DFT results

Q: What does DD-r2SCANH with spin-orbit coupling give for wurtzite-stannite Cu2CdGeS4 (space group Pmn21)?
A: The calculated band-gap energy is 1.67 eV.
Experiment gives it a band gap of 2.05 eV (orthorhombic wurtzite-like, quoted from earlier experiment).

Q: What does HSE06 give for BiTaO4 (space group Pnna)?
A: The calculated band-gap energy is 4.46 eV.
In experiments on BiTaO4 (P-1), the band gap is 2.77 eV (powder, UV-visible diffuse reflectance).